First-principles data

At the PBEsol level, C₃Ta₂Ti in Immm shows a lowest optical phonon frequency at Γ (imaginary shown as negative) of 144.8 cm-1, a mean linear expansion coefficient α at 300 K of 5.236 ×10⁻⁶ K⁻¹, an overall Grueneisen parameter (T = 300 K) of 1.770, a C_p(300 K) of 109.74 J/(mol K) and an entropy at 298.15 K of 108.60 J/(mol K).
According to PET-OMAD-S (machine-learned potential), D022 NbPd3 in I4/mmm has a lowest optical phonon frequency at Γ (imaginary shown as negative) of 146.2 cm-1, a mean linear expansion coefficient α at 300 K of 10.71 ×10⁻⁶ K⁻¹, a CTE perpendicular to c at 300 K of 9.801 ×10⁻⁶ K⁻¹, a linear thermal expansion coefficient parallel to the c axis at 300 K of 12.52 ×10⁻⁶ K⁻¹, an overall Grueneisen parameter (T = 300 K) of 2.538 and a C_p(300 K) of 97.56 J/(mol K).
Measurements on Li2O (Fm-3m) at ambient pressure find a linear thermal expansion coefficient of 33.6 10⁻⁶/K (300 to 1280 K, mean linear coefficient), a heat capacity of 53.48 J/(mol K) (298 K) and a standard entropy of 37.57 J/(mol K) (298 K). At the PBEsol level, alpha-lithia (Li2O) (at 5 GPa) shows a lowest optical phonon frequency at Γ (imaginary shown as negative) of 496.3 cm-1, a mean linear expansion coefficient α at 300 K of 14.74 ×10⁻⁶ K⁻¹, an overall Grueneisen parameter (T = 300 K) of 1.266, a C_p(300 K) of 50.67 J/(mol K) and an entropy at 298.15 K of 32.88 J/(mol K).
As measured, PtBi2 (α) has a linear thermal expansion coefficient of 11 10⁻⁶/K (293 K). At the PBEsol level, pyrite-type PtBi2 in Pa-3 shows a lowest optical phonon frequency at Γ (imaginary shown as negative) of 41.74 cm-1, a mean linear expansion coefficient α at 300 K of 10.47 ×10⁻⁶ K⁻¹, an overall Grueneisen parameter (T = 300 K) of 1.852, a C_p(300 K) of 75.33 J/(mol K) and an entropy at 298.15 K of 139.62 J/(mol K).
In experiments on LuVO4 (I41/amd), the linear thermal expansion coefficient is 6.34 10⁻⁶/K (zircon, 298 to 1273 K, average over axes, high-temperature XRD). According to PBEsol, zircon-type lutetium orthovanadate (LuVO4) has a lowest optical phonon frequency at Γ (imaginary shown as negative) of 89.92 cm-1, a mean linear expansion coefficient α at 300 K of 3.861 ×10⁻⁶ K⁻¹, an overall Grueneisen parameter (T = 300 K) of 0.694, a C_p(300 K) of 112.20 J/(mol K) and an entropy at 298.15 K of 122.40 J/(mol K).
At the PET-OMAD-S (machine-learned potential) level, Mo₂W in I4/mmm shows a lowest optical phonon frequency at Γ (imaginary shown as negative) of 155.6 cm-1, a mean linear expansion coefficient α at 300 K of 5.338 ×10⁻⁶ K⁻¹, a CTE perpendicular to c at 300 K of 5.274 ×10⁻⁶ K⁻¹, a linear thermal expansion coefficient parallel to the c axis at 300 K of 5.464 ×10⁻⁶ K⁻¹, an overall Grueneisen parameter (T = 300 K) of 1.737 and a C_p(300 K) of 70.71 J/(mol K).
At the PET-OMAD-S (machine-learned potential) level, NRuW in P4/nmm shows a lowest optical phonon frequency at Γ (imaginary shown as negative) of 71.96 cm-1, a mean linear expansion coefficient α at 300 K of 5.199 ×10⁻⁶ K⁻¹, an overall Grueneisen parameter (T = 300 K) of 1.740, a C_p(300 K) of 59.94 J/(mol K) and an entropy at 298.15 K of 69.54 J/(mol K).
As measured, Hf (P63/mmc) has a linear thermal expansion coefficient of 5.9 10⁻⁶/K (polycrystal, 298 K, CRC Handbook value), a Grüneisen parameter of 0.98, a heat capacity of 6.15 cal/(mol K) (hexagonal, 298 K) and a standard entropy of 43.6 J/(mol K) (α hexagonal). According to PET-OMAD-S (machine-learned potential), α-hafnium (Hf) has a lowest optical phonon frequency at Γ (imaginary shown as negative) of 76.24 cm-1, a mean linear expansion coefficient α at 300 K of 7.146 ×10⁻⁶ K⁻¹, an overall Grueneisen parameter (T = 300 K) of 1.085, a C_p(300 K) of 24.66 J/(mol K) and an entropy at 298.15 K of 45.91 J/(mol K).
According to PET-OMAD-S (machine-learned potential), Heusler Au₂InZr has a lowest optical phonon frequency at Γ (imaginary shown as negative) of 82.63 cm-1, a mean linear expansion coefficient α at 300 K of 14.26 ×10⁻⁶ K⁻¹, an overall Grueneisen parameter (T = 300 K) of 2.570, a C_p(300 K) of 100.88 J/(mol K) and an entropy at 298.15 K of 191.08 J/(mol K).
According to PBEsol, γ''-NbNi₃ has a lowest optical phonon frequency at Γ (imaginary shown as negative) of 182.0 cm-1, a mean linear expansion coefficient α at 300 K of 8.932 ×10⁻⁶ K⁻¹, a CTE perpendicular to c at 300 K of 8.816 ×10⁻⁶ K⁻¹, a linear thermal expansion coefficient parallel to the c axis at 300 K of 9.164 ×10⁻⁶ K⁻¹, an overall Grueneisen parameter (T = 300 K) of 1.911 and a C_p(300 K) of 95.20 J/(mol K).
According to PBEsol, AlNaSi in P4/nmm (at 2 GPa) has a lowest optical phonon frequency at Γ (imaginary shown as negative) of 117.0 cm-1, a mean linear expansion coefficient α at 300 K of 15.98 ×10⁻⁶ K⁻¹, a CTE perpendicular to c at 300 K of 14.41 ×10⁻⁶ K⁻¹, a linear thermal expansion coefficient parallel to the c axis at 300 K of 19.10 ×10⁻⁶ K⁻¹, an overall Grueneisen parameter (T = 300 K) of 1.294 and a C_p(300 K) of 68.88 J/(mol K).
According to PET-OMAD-S (machine-learned potential), matlockite-type BaClF (at 1.5 GPa) has a lowest optical phonon frequency at Γ (imaginary shown as negative) of 79.02 cm-1, a mean linear expansion coefficient α at 300 K of 22.20 ×10⁻⁶ K⁻¹, a CTE perpendicular to c at 300 K of 22.98 ×10⁻⁶ K⁻¹, a linear thermal expansion coefficient parallel to the c axis at 300 K of 20.65 ×10⁻⁶ K⁻¹, an overall Grueneisen parameter (T = 300 K) of 1.969 and a C_p(300 K) of 73.50 J/(mol K).
According to PBEsol, CaRh2Si2 in I4/mmm has a lowest optical phonon frequency at Γ (imaginary shown as negative) of 173.9 cm-1, a mean linear expansion coefficient α at 300 K of 8.385 ×10⁻⁶ K⁻¹, an overall Grueneisen parameter (T = 300 K) of 1.480, a C_p(300 K) of 112.80 J/(mol K) and an entropy at 298.15 K of 128.10 J/(mol K).
According to PBEsol, HgZnTe2 in R3m has a lowest optical phonon frequency at Γ (imaginary shown as negative) of 27.52 cm-1, a mean linear expansion coefficient α at 300 K of 7.558 ×10⁻⁶ K⁻¹, an overall Grueneisen parameter (T = 300 K) of 0.790, a C_p(300 K) of 97.76 J/(mol K) and an entropy at 298.15 K of 187.96 J/(mol K).
At the PET-OMAD-S (machine-learned potential) level, Hf₂N₃Ti in P-3m1 shows a lowest optical phonon frequency at Γ (imaginary shown as negative) of 109.3 cm-1, a mean linear expansion coefficient α at 300 K of 7.650 ×10⁻⁶ K⁻¹, an overall Grueneisen parameter (T = 300 K) of 1.885, a C_p(300 K) of 117.78 J/(mol K) and an entropy at 298.15 K of 121.92 J/(mol K).
In experiments on LiI (Fm-3m), the linear thermal expansion coefficient is 59.4 10⁻⁶/K (293 K), the Grüneisen parameter is 2.22 (298.15 K, thermodynamic) and the heat capacity is 50.28 J/(mol K) (298.15 K). In experiments on LiI (NaCl type, Fm-3m), the linear thermal expansion coefficient is 58 10⁻⁶/K. At the PBEsol level, wurtzite lithium iodide (LiI) shows a lowest optical phonon frequency at Γ (imaginary shown as negative) of 27.54 cm-1, a mean linear expansion coefficient α at 300 K of 18.99 ×10⁻⁶ K⁻¹, a CTE perpendicular to c at 300 K of 21.92 ×10⁻⁶ K⁻¹, a linear thermal expansion coefficient parallel to the c axis at 300 K of 13.12 ×10⁻⁶ K⁻¹, an overall Grueneisen parameter (T = 300 K) of 0.761 and a C_p(300 K) of 46.82 J/(mol K).
According to PBEsol, LiPt in P-6m2 has a lowest optical phonon frequency at Γ (imaginary shown as negative) of 203.3 cm-1, a mean linear expansion coefficient α at 300 K of 11.93 ×10⁻⁶ K⁻¹, a CTE perpendicular to c at 300 K of 7.998 ×10⁻⁶ K⁻¹, a linear thermal expansion coefficient parallel to the c axis at 300 K of 19.80 ×10⁻⁶ K⁻¹, an overall Grueneisen parameter (T = 300 K) of 1.588 and a C_p(300 K) of 44.70 J/(mol K).
According to PBEsol, Ru3Ag in P4/mmm has a lowest optical phonon frequency at Γ (imaginary shown as negative) of 113.6 cm-1, a mean linear expansion coefficient α at 300 K of 10.09 ×10⁻⁶ K⁻¹, an overall Grueneisen parameter (T = 300 K) of 2.607, a C_p(300 K) of 100.72 J/(mol K) and an entropy at 298.15 K of 137.52 J/(mol K).
At the PBEsol level, CuAu-ordered InGaSb2 in P-4m2 shows a lowest optical phonon frequency at Γ (imaginary shown as negative) of 42.38 cm-1, a mean linear expansion coefficient α at 300 K of 5.758 ×10⁻⁶ K⁻¹, an overall Grueneisen parameter (T = 300 K) of 0.636, a C_p(300 K) of 96.40 J/(mol K) and an entropy at 298.15 K of 167.64 J/(mol K).
Experimentally, BaSnO3 (cubic, Pm-3m) at ambient pressure has a linear thermal expansion coefficient of 9.3 10⁻⁶/K (ceramic, 300 to 1773 K, about 95% dense, dilatometry). At the PET-OMAD-S (machine-learned potential) level, cubic BaSnO3 in Pm-3m (at 10 GPa) shows a lowest optical phonon frequency at Γ (imaginary shown as negative) of 140.5 cm-1, a mean linear expansion coefficient α at 300 K of 6.027 ×10⁻⁶ K⁻¹, an overall Grueneisen parameter (T = 300 K) of 1.367, a C_p(300 K) of 102.25 J/(mol K) and an entropy at 298.15 K of 117.85 J/(mol K).
According to PBEsol, AsGa₂N in P-4m2 has a lowest optical phonon frequency at Γ (imaginary shown as negative) of 104.6 cm-1, a mean linear expansion coefficient α at 300 K of 6.563 ×10⁻⁶ K⁻¹, a CTE perpendicular to c at 300 K of 6.040 ×10⁻⁶ K⁻¹, a linear thermal expansion coefficient parallel to the c axis at 300 K of 7.610 ×10⁻⁶ K⁻¹, an overall Grueneisen parameter (T = 300 K) of 0.944 and a C_p(300 K) of 86.88 J/(mol K).
In experiments on PtS (cooperite (B17), P42/mmc) at ambient pressure, the heat capacity is 43.4 J/(mol K) (298 K). In experiments on PtS (cooperite, P42/mmc) at ambient pressure, the standard entropy is 13.16 cal/(mol K) (298.15 K). At the PBEsol level, PtS in P42/mmc (at 10 GPa) shows a lowest optical phonon frequency at Γ (imaginary shown as negative) of 108.3 cm-1, a linear thermal expansion coefficient parallel to the c axis at 300 K of 4.019 ×10⁻⁶ K⁻¹, an overall Grueneisen parameter (T = 300 K) of 0.307, a C_p(300 K) of 42.16 J/(mol K) and an entropy at 298.15 K of 54.66 J/(mol K).
In the lab, YB2 (P6/mmm) shows a linear thermal expansion coefficient of 9.4 10⁻⁶/K (in the basal plane, 300 to 900 K) and a linear thermal expansion coefficient of 8.5 10⁻⁶/K (along c, 300 to 900 K). According to PET-OMAD-S (machine-learned potential), AlB2-type yttrium diboride (YB2) has a lowest optical phonon frequency at Γ (imaginary shown as negative) of 349.1 cm-1, a mean linear expansion coefficient α at 300 K of 7.389 ×10⁻⁶ K⁻¹, a CTE perpendicular to c at 300 K of 8.018 ×10⁻⁶ K⁻¹, a linear thermal expansion coefficient parallel to the c axis at 300 K of 6.131 ×10⁻⁶ K⁻¹, an overall Grueneisen parameter (T = 300 K) of 1.348 and a C_p(300 K) of 54.54 J/(mol K).
In experiments on SrCl2 (Fm-3m) at ambient pressure, the linear thermal expansion coefficient is 21 10⁻⁶/K (298 K) and the standard entropy is 114.9 J/(mol K) (298 K). In experiments on SrCl2 (α, Fm-3m) at ambient pressure, the heat capacity is 18.07 cal/(mol K) (298 K). According to PBEsol, fluorite-type SrCl2 in Fm-3m (at 1 GPa) has a lowest optical phonon frequency at Γ (imaginary shown as negative) of 150.8 cm-1, a mean linear expansion coefficient α at 300 K of 19.85 ×10⁻⁶ K⁻¹, an overall Grueneisen parameter (T = 300 K) of 1.730, a C_p(300 K) of 73.95 J/(mol K) and an entropy at 298.15 K of 110.91 J/(mol K).
At the PBEsol level, Al2PSb in P-4m2 shows a lowest optical phonon frequency at Γ (imaginary shown as negative) of 90.64 cm-1, a mean linear expansion coefficient α at 300 K of 3.415 ×10⁻⁶ K⁻¹, an overall Grueneisen parameter (T = 300 K) of 0.465, a C_p(300 K) of 87.72 J/(mol K) and an entropy at 298.15 K of 110.36 J/(mol K).
At the PBEsol level, hR3-calcium disilicide (CaSi2) shows a lowest optical phonon frequency at Γ (imaginary shown as negative) of 169.9 cm-1, a mean linear expansion coefficient α at 300 K of 9.127 ×10⁻⁶ K⁻¹, a CTE perpendicular to c at 300 K of 7.033 ×10⁻⁶ K⁻¹, a linear thermal expansion coefficient parallel to the c axis at 300 K of 13.31 ×10⁻⁶ K⁻¹, an overall Grueneisen parameter (T = 300 K) of 1.065 and a C_p(300 K) of 67.05 J/(mol K).
When AuSb2 (Pa-3) at ambient pressure is measured, the heat capacity is 76.02 J/(mol K) (298.15 K, adiabatic calorimetry) and the standard entropy is 28.5 cal/(mol K) (298 K). According to PET-OMAD-S (machine-learned potential), aurostibite (gold diantimonide) (AuSb2) (at 4 GPa) has a lowest optical phonon frequency at Γ (imaginary shown as negative) of 43.68 cm-1, a mean linear expansion coefficient α at 300 K of 7.438 ×10⁻⁶ K⁻¹, an overall Grueneisen parameter (T = 300 K) of 1.341, a C_p(300 K) of 73.26 J/(mol K) and an entropy at 298.15 K of 129.57 J/(mol K).
According to PBE, fluorite-type AuGa₂ has a lowest optical phonon frequency at Γ (imaginary shown as negative) of 129.4 cm-1, a mean linear expansion coefficient α at 300 K of 19.82 ×10⁻⁶ K⁻¹, an overall Grueneisen parameter (T = 300 K) of 1.967, a C_p(300 K) of 76.29 J/(mol K) and an entropy at 298.15 K of 134.01 J/(mol K).
In the lab, Li2S (C1, Fm-3m) at ambient pressure shows a standard entropy of 62.76 J/(mol K) (298.15 K). At the PBE level, antifluorite lithium sulphide (Li2S) in Fm-3m (at 10 GPa) shows a lowest optical phonon frequency at Γ (imaginary shown as negative) of 428.3 cm-1, a mean linear expansion coefficient α at 300 K of 10.96 ×10⁻⁶ K⁻¹, an overall Grueneisen parameter (T = 300 K) of 1.036, a C_p(300 K) of 58.20 J/(mol K) and an entropy at 298.15 K of 48.93 J/(mol K).
At the PET-OMAD-S (machine-learned potential) level, CHfNTi in P4/mmm shows a lowest optical phonon frequency at Γ (imaginary shown as negative) of 219.8 cm-1, a mean linear expansion coefficient α at 300 K of 7.266 ×10⁻⁶ K⁻¹, a CTE perpendicular to c at 300 K of 7.458 ×10⁻⁶ K⁻¹, a linear thermal expansion coefficient parallel to the c axis at 300 K of 6.880 ×10⁻⁶ K⁻¹, an overall Grueneisen parameter (T = 300 K) of 1.934 and a C_p(300 K) of 74.72 J/(mol K).
According to PBEsol, CdAgSb in F-43m has a lowest optical phonon frequency at Γ (imaginary shown as negative) of 92.20 cm-1, a mean linear expansion coefficient α at 300 K of 17.02 ×10⁻⁶ K⁻¹, an overall Grueneisen parameter (T = 300 K) of 2.122, a C_p(300 K) of 76.41 J/(mol K) and an entropy at 298.15 K of 145.38 J/(mol K).
According to PET-OMAD-S (machine-learned potential), NbP in I41md (at 6 GPa) has a lowest optical phonon frequency at Γ (imaginary shown as negative) of 178.0 cm-1, a mean linear expansion coefficient α at 300 K of 6.357 ×10⁻⁶ K⁻¹, an overall Grueneisen parameter (T = 300 K) of 1.636, a C_p(300 K) of 43.00 J/(mol K) and an entropy at 298.15 K of 43.12 J/(mol K).